Simulation summary

[DFT (r2SCAN)] Ti4V3Fe5 in Amm2, orthorhombic: volume = 13.5 A^3/atom
[DFT (r2SCAN)] marcasite-type FeSe2: formation energy from the elements = -0.30 eV atom⁻¹; vs expt.: formation enthalpy -109 kJ/mol, or -0.376 eV per atom (at 298 K)
[r²SCAN+rVV10 and r²SCAN] AgAlSe2 in P-4m2, tetragonal: elastic constant C11 = 99.2 GPa, elastic constant C12 = 32.1 GPa, elastic constant C13 = 54.0 GPa, elastic constant C33 = 88.6 GPa, elastic constant C44 = 17.1 GPa, elastic constant C66 = 8.1 GPa
[r²SCAN+rVV10 with HSE06 band edges] Al2BiSb in I-42d, tetragonal, antimony self-interstitial, in the growth that favours it most (remark: further charges may be stable): defect formation energy of the -1 charge state for EF at the valence band edge = 3.96 eV
[CHGNet 0.3.0 (machine-learned potential)] ordered In0.2Ga0.8Sb in R3m, rhombohedral, -1.2% biaxial strain in the (0001) plane (remark: without LO-TO splitting): highest phonon wavenumber at q = 0 (without LO–TO splitting) = 142 1/cm
[PBEsol+DMFT at 600 K with a fixed double counting, paramagnetic] Ga2Ti5N3 in R-3m, rhombohedral: gap in the paramagnetic DMFT spectral function = 0.0 eV, effective mass enhancement from dynamical mean-field theory = 1.19, DMFT Sommerfeld coefficient per mole of formula units = 19.4 mJ/(mol K²), maximum instantaneous local moment along a single axis (DMFT) = 1.55 μB, largest long-lived local moment of the paramagnet along a single axis from dynamical mean-field theory = 0.14 μB
[DFT (r2SCAN)] Ba3Ag3Al in C2/m, monoclinic: free-carrier plasma frequency = 2.22 eV, root-mean-square Fermi velocity = 3.08 ×10⁵ m/s, product of electrical resistivity ρ and carrier mean free path λ = 33.4 ×10⁻¹⁶ Ω m², lowest plasma frequency ωp = 1.61 eV, highest plasma frequency ωp in any direction = 2.63 eV, resistivity × MFP along the best axis = 26.6 ×10⁻¹⁶ Ω m²
[SOGGA11] SrV2PdS8 in P-3, trigonal: electron effective mass = 0.73 m_e
[r²SCAN+rVV10] Ga6W11Te6S22 in P-6, hexagonal: net magnetization = 0.00 Bohr magnetons per atom
[r²SCAN with HSE06 band edges] crystalline WC on amorphous HfSiO4 with 4.5 O/nm² between them (remark: a learned potential made the glass; doubtful): hole injection barrier = 2.939 eV
[DFT (r2SCAN)] C40 TaGe2: cell length a = 4.971 Å, c = 6.742 Å, crystal density = 11.26 g/cc, average nearest-neighbor distance = 2.659 Å, minimum nearest-neighbour distance for Ta = 2.674 Å; vs expt.: a = 4.943 Å (CrSi2 type), density 11.392 g/cm³ (CrSi2 type, X-ray density)
[hybrid DFT (HSE06)] KSnVTe4 in Pm, monoclinic (remark: HSE06 closes the semilocal gap, though in our runs on magnetic salts it nearly always widened so narrow a gap, so its electrons may have settled in another state): calculated bandgap energy = 0.00 eV
[DFT (r2SCAN)] In4Al3P6As in Cm, monoclinic, on the lattice of In4Al3P6Sb: static dielectric constant = 11.8
[PET-MAD-S 1.6 (machine-learned potential)] CaYS2 in P4/mmm, tetragonal: volume = 22.0 A^3/atom
[r²SCAN+rVV10] NbOBr2 in C2, monoclinic, neutral vacancy on the niobium sublattice, Nb-rich: formation energy E_f = 4.98 eV
[hybrid DFT (HSE06)] Mg8ZnN6 in P6_3/mcm, hexagonal: calculated bandgap energy = 2.18 eV